Q: What does TM give for As_Se (site 9 of 10) in TaTi2Sn2Se10 [P3m1] (1 in 30) (remark: doubtful: it includes the strain energy of another functional's geometry)?
A: The substitution energy E_sub is 1.38 eV.

Task: estimate the r2SCAN result for ScCuIn [Pmma].
Answer: ε2 at 3 eV excluding the intraband (Drude) term 13 and ε2 at 5 eV excluding the intraband (Drude) term 8.0

Task: estimate the PBEsol result for Ta3W4Ti [Pmm2] (remark: without LO-TO splitting).
Answer: maximum zone-center phonon frequency (no LO-TO splitting) 298 1/cm

Task: estimate the PBEsol result for Cu2B2S3Se [Pc].
Answer: mean atomic volume 14.5 Å³ per atom

Task: estimate the r2SCAN result for BaPdIn2Si [I4mm].
Answer: mean interband ε″ (800–2500 nm) 15

Task: estimate the HSE06+D3 result for Ba2YInTe5 [Cmc21].
Answer: calculated Eg (direct) 1.39 eV
Experimentally, it has a band gap of 1.36 eV (powder, diffuse reflectance).

Q: What does r2SCAN+rVV10 give for CaMgS2 [R-3m]?
A: The magnetization M is 0.00 μB/atom.

Q: What does r2SCAN give for CaSb3F15 [P212121]?
A: The electron effective mass is 2.80 m_0.

Q: What does r2SCAN with HSE06 band edges give for Fe_i in Si2(CN2)N2 [Aea2] (in equilibrium with the phases into which the crystal would decompose)?
A: The formation energy in the -3 charge state with the Fermi level at the valence band maximum is 16.66 eV and the formation energy in the -4 charge state with the Fermi level at the valence band maximum is 23.42 eV.

Task: estimate the PET-OMat-S (machine-learned potential) result for monoclinic tungsten trioxide [P21/c] (-3% uniaxial strain along [100]).
Answer: mean atomic volume 13.7 Å³ per atom
In experiments on unstrained WO3 (P21/c), the volume is 13.24 Å³/atom (diffraction).

Q: What does HSE06+SOC give for conduction electrons in SrHfSiO5 [C2/c]?
A: The Seebeck coefficient at 900 K and a carrier concentration of 1e+18 cm⁻³ is -613 uV/K, the Seebeck coefficient at 900 K and a carrier concentration of 1e+19 cm⁻³ is -416 uV/K, the Seebeck coefficient at 900 K and a carrier concentration of 1e+20 cm⁻³ is -232 uV/K and the Seebeck coefficient at 900 K and a carrier concentration of 1e+21 cm⁻³ is -109 uV/K.

Q: What does r2SCAN+rVV10 give for Ba2Cd2O2TeS [P3m1]?
A: The convex hull distance ΔE_hull is 11 meV atom⁻¹, the cohesive energy is 4.12 eV/atom, the mass density is 5.61 g cm⁻³ and the ΔHf (incl. SOC) is -1.823 eV/atom.

Q: What does SevenNet-0 (machine-learned potential) give for BeCdSn2SbAs3 [Cm] (-1.2% biaxial strain in the (001) plane)?
A: The minimum optical phonon frequency ω_min at the Γ point (imaginary modes negative) is 44.98 1/cm.

Task: estimate the r2SCAN+U shifted to the HSE06 gap result for NaSnMoF6 [P-31c].
Answer: photon energy at which the direct absorption coefficient reaches 1 μm⁻¹ 3.98 eV, calculated onset energy in excess of the band gap Eg 0.23 eV, photon energy at which the direct absorption coefficient reaches 10 μm⁻¹ 4.48 eV, α at 589 nm (direct transitions only) 0.00 per μm and maximum theoretical PV efficiency for a 0.5-micrometer-thick absorber (direct absorption only) 0.1 %

Task: estimate the r2SCAN result for Pd8B2As [C2/m].
Answer: Pd 4d electron count per atom (filled states) 9.2, mean energy of the filled palladium 4d states measured from the Fermi level -3.20 eV, B 2p electron count per atom (filled states) 2.2, mean energy of the filled boron 2p states measured from the Fermi level -4.64 eV, As 4s electron count per atom (filled states) 1.6 and mean energy of the filled arsenic 4s states measured from the Fermi level -11.93 eV

Q: What does r2SCAN give for ZrPdZn11 [C2/m]?
A: The average Bader volume of Zr is 16.5 Å^3, the average Bader volume of Pd is 17.7 Å^3 and the average Bader volume of Zn is 14.3 Å^3.